Computed values

Formula, Space group, Case, Theory, Result, lab value
marcasite-type NiSe2, Pnnm, -, r2SCAN meta-GGA, current spin polarization along the optimal direction 0.0 %; maximum altermagnetic spin splitting 0.00 eV; avg. altermagnetic splitting ΔE_avg 0.000 eV; stabilization energy of the best altermagnetic state over the best non-altermagnetic state -26.9 meV per magnetic atom, -
K2SnI2F2, I4/mmm, -, HSE06 hybrid DFT, theoretical smallest direct gap 2.95 eV, -
Zr2TiTe2, I4/mmm, -, r2SCAN+D4, ρ 6.43 g/cc; formation energy ΔE_cp relative to the most competing phases 49 meV atom⁻¹; DOS(E_F) 0.47 per eV per atom, -
ZnBr2, R-3m, -, HSE06 hybrid DFT, theoretical smallest direct gap 4.66 eV, -
RbHf2N3, I4/mmm, -, HSE06 hybrid DFT, E_form -1.37 eV per atom, -
wurtzite MgO, P63mc, -, DFT (PBEsol), volume per atom 11.8 Å³ per atom, "MgO (Fm-3m): volume = 9.31 Å³/atom (296 K, diffraction)"
anatase TiO2, -, at 1.5 GPa, GFN1-xTB (tight binding), lowest zone-centre optic mode frequency (negative when imaginary) -61.86 cm⁻¹, -
LaRe4Al8, I4/mmm, -, DFT (PBE), ρ 8.36 g/cc; formation energy ΔE_cp relative to the most competing phases 21 meV atom⁻¹; E_coh 5.18 eV per atom; DOS(E_F) 0.35 per eV per atom, -
BaCaMnH7, P-421m, -, DFT (PBEsol), volume per atom 10.7 Å³ per atom, -
SrGeF4, P4/nmm, -, r2SCAN meta-GGA, optical permittivity ε_opt 2.82; min. optical phonon freq. (Γ point) -179 cm⁻¹; max. Gamma-point phonon frequency (incl. LO/TO splitting) 534 cm⁻¹, -
Pb (111) surface, Fm-3m, -, DFT (PBE), E_vac − E_F 3.57 eV, "work function = 4.05 eV (single crystal, (111) face, angle-resolved photoemission)"
antiperovskite Sr3NSb, Pm-3m, -, HSE06 hybrid DFT, theoretical lowest direct bandgap 0.932 eV, "band gap = 1.15 eV (powder, diffuse reflectance)"
Ba2Ca2Mn3O9, P3, -, r2SCAN meta-GGA, magnetic moment per atom 0.00 μB/atom, -
Al3Ag, P4/mmm, on the lattice of Ru3Ag, r2SCAN meta-GGA, "bulk resistivity × MFP, directional mean 7.921 10⁻¹⁶ Ω m²; (ρλ)_ab 6.913 10⁻¹⁶ Ω m²; ρ_0λ along c 11.18 10⁻¹⁶ Ω m²; Poisson's ratio (Voigt–Reuss–Hill average) 0.318; longitudinal sound velocity v_l (polycrystalline) 6.830 km s⁻¹; v_t (polycrystal) 3.528 km s⁻¹", -
Rb2MnBr6, Fm-3m, -, r2SCAN+U, theoretical smallest direct gap 0.52 eV, -
BiSb3Se4Te2, Pm, "free-standing 2D crystal, 2 layers", PET-MAD-S 1.6+D3(BJ) (machine-learned potential), energy of cleavage 0.34 J m⁻², -
Cs3LiAg2Te3, Amm2, -, r2SCAN+rVV10, min. optical phonon freq. (Γ point) 33 cm⁻¹; max. Gamma-point phonon frequency (incl. LO/TO splitting) 353 cm⁻¹, -
La2MgSi2, P4/mbm, -, r2SCAN+rVV10, ρ 4.71 g/cc; formation energy ΔE_cp relative to the most competing phases -52 meV atom⁻¹; E_coh 4.71 eV per atom; DOS(E_F) 0.37 per eV per atom, -
PbF2, Fm-3m, -, HSE06@PBE, theoretical band gap 5.66 eV, band gap = 5.0 eV (cubic)
KFePO4, Pmn21, -, r2SCAN+U+rVV10, largest atomic magnetic moment 3.39 μ_B; J_s 0.00 T; energy by which FM order is favored over the best competing order -6 meV per magnetic atom, -
Ru2Se3S, P21, -, r2SCAN+rVV10, ρ 7.73 g/cc; formation energy ΔE_cp relative to the most competing phases 22 meV atom⁻¹; E_coh 4.67 eV per atom, -
SbCuS2, P3m1, -, DFT (PBEsol), m_e* 0.22 m0, -
RbKLiAlF6, F-43m, -, HSE06 hybrid DFT, theoretical band gap 10.06 eV, -
LiGeReO6, P312, -, r2SCAN meta-GGA, theoretical band gap 1.78 eV, -
ScMoF6, P-6, -, r2SCAN meta-GGA, E_form -3.32 eV per atom, -
Li3PSe4, I-42m, -, SevenNet-0+D3(BJ) (machine-learned potential), E_form -0.76 eV per atom, -
TlZrS2, P63/mmc, -, r2SCAN meta-GGA, volume per atom 26.1 Å³ per atom, -
TaNbMoP3, P3m1, -, PET-OMat-S (machine-learned potential), lowest zone-centre optic mode frequency (negative when imaginary) 136.4 cm⁻¹, -
V5Co2Ir, P-4m2, -, r2SCAN meta-GGA, E_form -0.27 eV per atom, -
B2 CoAl, -, -, DFT-LDA, "DOS near E_F (about ±0.2 eV) 0.392 states/eV per atom; directionally averaged bare plasma frequency 4.197 eV; bulk resistivity × MFP, directional mean 16.12 10⁻¹⁶ Ω m²", -
stannite Cu2ZnGeS4, I-42m, -, r2SCAN meta-GGA, E_form -0.56 eV per atom, -
SrLu4O7, Cm, -, r2SCAN meta-GGA, theoretical band gap 3.35 eV, -